First-principles data

We ran r²SCAN and HSE06 on CaIrTeO$_{6}$ [P-31c] and found that its ε$_{∞}$ is 4.30, its ionic dielectric constant ε$_{ion}$ is 5.64, its index of refraction (n) is 2.07, its refractive index anisotropy (Δn) is 0.468, its below-bandgap Fresnel reflectance is 0.122 and its electronic polarizability is 14.7 Å³ per formula unit.
We ran r2SCAN on MgNb$_{4}$O$_{10}$ [P1] and found that its ε$_{∞}$ is 8.60, its ionic dielectric constant ε$_{ion}$ is 19.9, its index of refraction (n) is 2.93, its refractive index anisotropy (Δn) is 0.828, its below-bandgap Fresnel reflectance is 0.241 and its electronic polarizability is 30.3 Å³ per formula unit.
We ran HSE06 on Ba$_{2}$NbO(PO$_{4}$)$_{2}$F [P2$_{1}$] and found that its ε$_{∞}$ is 2.82, its index of refraction (n) is 1.68, its refractive index anisotropy (Δn) is 0.024, its below-bandgap Fresnel reflectance is 0.064 and its electronic polarizability is 20.8 Å³ per formula unit.
We ran r²SCANh on TiTeO$_{4}$ [Pna2$_{1}$] and found that its ε$_{∞}$ is 5.78, its lowest optical phonon frequency at Γ is -32 cm⁻¹ and its highest optical phonon frequency for q → 0 including the nonanalytic term is 893 cm⁻¹.
When LiLa$_{2}$HO$_{3}$ [Immm] is calculated with r2SCAN, the ε$_{∞}$ is 4.96, the ionic dielectric constant ε$_{ion}$ is 27.9, the index of refraction (n) is 2.23, the refractive index anisotropy (Δn) is 0.130, the below-bandgap Fresnel reflectance is 0.145 and the electronic polarizability is 11.8 Å³ per formula unit.
We ran r²SCAN and r²SCAN+rVV10 on Ge$_{4}$Te$_{3}$Se [R3m] and found that its ε$_{∞}$ is 36.1, its ionic dielectric constant ε$_{ion}$ is 56.4, its index of refraction (n) is 6.01, its refractive index anisotropy (Δn) is 0.606, its below-bandgap Fresnel reflectance is 0.511 and its electronic polarizability is 46.4 Å³ per formula unit.
When Sr$_{2}$CaO$_{3}$ [P-3m1] is calculated with r2SCAN, the ε$_{∞}$ is 3.53, the ionic dielectric constant ε$_{ion}$ is 12.8, the index of refraction (n) is 1.88, the refractive index anisotropy (Δn) is 0.001, the below-bandgap Fresnel reflectance is 0.093 and the electronic polarizability is 10.5 Å³ per formula unit.
We ran r²SCAN+U on V$_{2}$Mo$_{2}$O$_{11}$ [P1] and found that its ε$_{∞}$ is 5.39, its frequency of the lowest-lying optical mode is 29 cm⁻¹, its highest optical phonon frequency for q → 0 including the nonanalytic term is 1067 cm⁻¹, its refractive index for light polarised along the slowest principal axis is 2.56 and its maximum principal-axis Born charge Z* for Mo is 10.34 e.
When Ag$_{2}$Ga$_{2}$GeO$_{6}$ [C2/m] is calculated with r2SCAN, the ε$_{∞}$ is 4.11, the ionic dielectric constant ε$_{ion}$ is 4.56, the index of refraction (n) is 2.03, the refractive index anisotropy (Δn) is 0.031, the below-bandgap Fresnel reflectance is 0.115 and the electronic polarizability is 16.9 Å³ per formula unit.
We ran HSE06 on ZnCr$_{2}$TiO$_{6}$ [R3] and found that its ε$_{∞}$ is 5.05, its index of refraction (n) is 2.25, its refractive index anisotropy (Δn) is 0.061, its below-bandgap Fresnel reflectance is 0.147 and its electronic polarizability is 13.7 Å³ per formula unit.
We ran r2SCAN on Ba$_{4}$SrF$_{10}$ [I4/m] and found that its ε$_{∞}$ is 2.25, its ionic dielectric constant ε$_{ion}$ is 5.31, its index of refraction (n) is 1.50, its refractive index anisotropy (Δn) is 0.000, its below-bandgap Fresnel reflectance is 0.040 and its electronic polarizability is 20.1 Å³ per formula unit.
When WO(PO$_{4}$) [Pna2$_{1}$] is calculated with HSE06, the ε$_{∞}$ is 4.29, the index of refraction (n) is 2.07, the refractive index anisotropy (Δn) is 0.375, the below-bandgap Fresnel reflectance is 0.122 and the electronic polarizability is 12.2 Å³ per formula unit.
When C$_{6}$H$_{4}$Cu$_{2}$N$_{2}$S$_{2}$ [Ama2] is calculated with r²SCAN and r²SCAN+rVV10, the ε$_{∞}$ is 4.42, the ionic dielectric constant ε$_{ion}$ is 0.59, the index of refraction (n) is 2.10, the refractive index anisotropy (Δn) is 0.553, the below-bandgap Fresnel reflectance is 0.126 and the electronic polarizability is 24.6 Å³ per formula unit.
We ran r2SCAN on AgSb(PO$_{4}$)$_{2}$ [P-3] (remark: has imaginary modes) and found that its ε$_{∞}$ is 3.11, its index of refraction (n) is 1.76, its refractive index anisotropy (Δn) is 0.035, its below-bandgap Fresnel reflectance is 0.076, its electronic polarizability is 14.9 Å³ per formula unit and its frequency of the highest polar LO mode is 1264 cm⁻¹.
We ran r²SCAN and r²SCAN+rVV10 on Rb2AgBr3 [Pnma] and found that its ε$_{∞}$ is 2.98, its ionic dielectric constant ε$_{ion}$ is 2.42, its index of refraction (n) is 1.73, its refractive index anisotropy (Δn) is 0.037, its below-bandgap Fresnel reflectance is 0.071 and its electronic polarizability is 19.3 Å³ per formula unit.
When Ba2LaTaO6 [C2/m] is calculated with HSE06, the ε$_{∞}$ is 4.08, the lowest optical phonon frequency at Γ is 60 cm⁻¹ and the highest optical phonon frequency for q → 0 including the nonanalytic term is 793 cm⁻¹.
We ran HSE06 on gadolinium zirconate [C2/m] and found that its ε$_{∞}$ is 3.42, its index of refraction (n) is 1.85, its refractive index anisotropy (Δn) is 0.059, its below-bandgap Fresnel reflectance is 0.089 and its electronic polarizability is 19.7 Å³ per formula unit.
We ran revPBE+D3 on Ba2GdNbO6 [I4/m] and found that its ε$_{∞}$ is 4.95.
We ran r2SCAN on zinc hexafluorostannate [R-3] and found that its ε$_{∞}$ is 2.25, its ionic dielectric constant ε$_{ion}$ is 3.69, its index of refraction (n) is 1.50, its refractive index anisotropy (Δn) is 0.012, its below-bandgap Fresnel reflectance is 0.040 and its electronic polarizability is 7.48 Å³ per formula unit.
We ran r²SCAN+rVV10 and HSE06 on CoS$_{6}$F$_{2}$ [P-1] (remark: has imaginary modes) and found that its ε$_{∞}$ is 4.40, its index of refraction (n) is 2.10, its refractive index anisotropy (Δn) is 0.357, its below-bandgap Fresnel reflectance is 0.126, its electronic polarizability is 20.4 Å³ per formula unit and its frequency of the highest polar LO mode is 490 cm⁻¹.
We ran HSE06 on cubic potassium cadmium trifluoride and found that its ε$_{∞}$ is 2.12, its index of refraction (n) is 1.45, its refractive index anisotropy (Δn) is 0.000, its below-bandgap Fresnel reflectance is 0.034 and its electronic polarizability is 5.46 Å³ per formula unit. When KCdF3 (Pnma) is measured, the refractive index is 1.46 (at 589 nm).
We ran r2SCAN on LiGeNbO5 [Pnma] and found that its ε$_{∞}$ is 3.72, its ionic dielectric constant ε$_{ion}$ is 8.90, its index of refraction (n) is 1.93, its refractive index anisotropy (Δn) is 0.089, its below-bandgap Fresnel reflectance is 0.101 and its electronic polarizability is 11.1 Å³ per formula unit. As measured, it has an electronic permittivity of 4.4 (single crystal, along c, polarized IR reflectance).
We ran r²SCAN+U and HSE06 on LiFe2F6 [P42nm] and found that its ε$_{∞}$ is 2.53, its ionic dielectric constant ε$_{ion}$ is 5.09, its index of refraction (n) is 1.59, its refractive index anisotropy (Δn) is 0.098, its below-bandgap Fresnel reflectance is 0.052 and its electronic polarizability is 8.16 Å³ per formula unit.
We ran HSE06, on the structure from r²SCAN on Mg$_{2}$CoTa$_{2}$O$_{8}$ [C2/c] and found that its ε$_{∞}$ is 3.90.